Measured properties

MoF6 (body-centred cubic, Im-3m, 14 atoms per cell) by measurement -> unit cell volume 241.8 Å³, or 17.27 Å³ per atom
UB4 (D1_e (ThB4 type), P4/mbm, Z = 4) by measurement -> unit cell volume 199.5 Å³, or 9.97 Å³ per atom
CsUV3O11 (P21/c, Z = 4, diffraction) by measurement -> unit cell volume 940.7 Å³, or 14.70 Å³ per atom
Sr2BN2Cl (Pnma, Z = 4, diffraction) by measurement -> unit cell volume 473.4 Å³, or 19.73 Å³ per atom
MgFe2O4 (spinel, Fd-3m, Z = 8, 298 K) by measurement -> unit cell volume 590.8 Å³, or 10.55 Å³ per atom
YGa (Cmcm, Z = 4) by measurement -> unit cell volume 190.3 Å³, or 23.79 Å³ per atom
Mg3B7O13Cl (boracite, cubic, F-43c, 192 atoms per cell, high-temperature phase, above 266 C) by measurement -> unit cell volume 1772 Å³, or 9.23 Å³ per atom
Ca5Ir3O12 (hexagonal spin-chain, P-62m, 20 atoms per cell, single crystal, single-crystal X-ray diffraction) by measurement -> unit cell volume 245.5 Å³, or 12.28 Å³ per atom
Sr8Fe8O23 (tetragonal oxygen-vacancy-ordered perovskite, I4/mmm, 78 atoms per cell) by measurement -> unit cell volume 919.5 Å³, or 11.79 Å³ per atom
Gd2In (P63/mmc, Z = 2, diffraction) by measurement -> unit cell volume 171.4 Å³, or 28.57 Å³ per atom
C14H14B2N2NiO8S4 (P-1, 45 atoms per cell, 298 K, diffraction) by measurement -> unit cell volume 510.7 Å³, or 11.35 Å³ per atom
Nb3CoS6 (P6322, Z = 2, single crystal, single-crystal X-ray diffraction) by measurement -> unit cell volume 340.8 Å³, or 17.04 Å³ per atom
K2PtS2 (Immm, 10 atoms per cell, diffraction) by measurement -> unit cell volume 238.2 Å³, or 23.82 Å³ per atom
YPO4 (zircon, I41/amd, 24 atoms per cell) by measurement -> unit cell volume 285 Å³, or 11.88 Å³ per atom
Rh (cF4, Fm-3m, 4 atoms per cell) by measurement -> unit cell volume 55.06 Å³, or 13.77 Å³ per atom
PbTe (Fm-3m, 8 atoms per cell, 300 K) by measurement -> unit cell volume 267.1 Å³, or 33.39 Å³ per atom
Pu3Ga (Cu3Au type, Pm-3m, Z = 1) by measurement -> unit cell volume 91.55 Å³, or 22.89 Å³ per atom
Bi2Te3 (R-3m, hexagonal axes, 15 atoms per cell, diffraction) by measurement -> unit cell volume 509.2 Å³, or 33.95 Å³ per atom
K3Ga2P3O12 (Pna21, Z = 4, 293 K, diffraction) by measurement -> unit cell volume 1237 Å³, or 15.47 Å³ per atom
YBRh3 (Pm-3m, Z = 1, diffraction) by measurement -> unit cell volume 72.2 Å³, or 14.44 Å³ per atom
NdTl3 (Pm-3m, 4 atoms per cell, diffraction) by measurement -> unit cell volume 106.3 Å³, or 26.57 Å³ per atom
CdGa2Se4 (I-4, Z = 2, structure refinement) by measurement -> unit cell volume 354.8 Å³, or 25.34 Å³ per atom
KU2Se6 (Immm, 18 atoms per cell, 153 K, diffraction) by measurement -> unit cell volume 489.1 Å³, or 27.17 Å³ per atom
(NH4)2SiF6 (J1_1 (K2PtCl6 type), Fm-3m, 68 atoms per cell, diffraction) by measurement -> unit cell volume 586.4 Å³, or 8.62 Å³ per atom
Ti3Ni4 (R-3, hexagonal axes, Z = 6, diffraction) by measurement -> unit cell volume 555.5 Å³, or 13.23 Å³ per atom
Ti4GeC3 (P63/mmc, 16 atoms per cell) by measurement -> unit cell volume 190.2 Å³, or 11.89 Å³ per atom
Cs2TeCl6 (Fm-3m, 36 atoms per cell, single crystal, 293 K, single-crystal X-ray diffraction) by measurement -> unit cell volume 1147 Å³, or 31.85 Å³ per atom
Na6Mg2C4SO16 (Fd-3, Z = 8, 298 K, diffraction) by measurement -> unit cell volume 2688 Å³, or 11.59 Å³ per atom
Gd3Ni (Pnma, Z = 4, diffraction) by measurement -> unit cell volume 427.9 Å³, or 26.74 Å³ per atom
NdCrO3 (Pnma, 20 atoms per cell, powder, X-ray diffraction) by measurement -> unit cell volume 228.8 Å³, or 11.44 Å³ per atom
TiS2 (hexagonal, P-3m1, 3 atoms per cell) by measurement -> unit cell volume 57.31 Å³, or 19.10 Å³ per atom
Cs3GeF7 (P4/mbm, 22 atoms per cell, diffraction) by measurement -> unit cell volume 441.4 Å³, or 20.06 Å³ per atom